First-principles data

crystal	space group	system	functional	lattice parameter a [Å]	unit-cell parameter b [Å]	unit cell dimension c [Å]	D_calc [g cm⁻³]	⟨dNN⟩ [Å]	smallest first-neighbour distance of hydrogen [Å]	expt.
C5H9NO6S	P-1	+3% uniaxial strain along [001]	HSE06+D3	5.619	8.898	9.907	1.613	1.135	1.014	C5H9NO6S (P-1): a = 5.666, b = 9.015, c = 9.775 Å (295 K, X-ray diffraction, on the paper's own axes)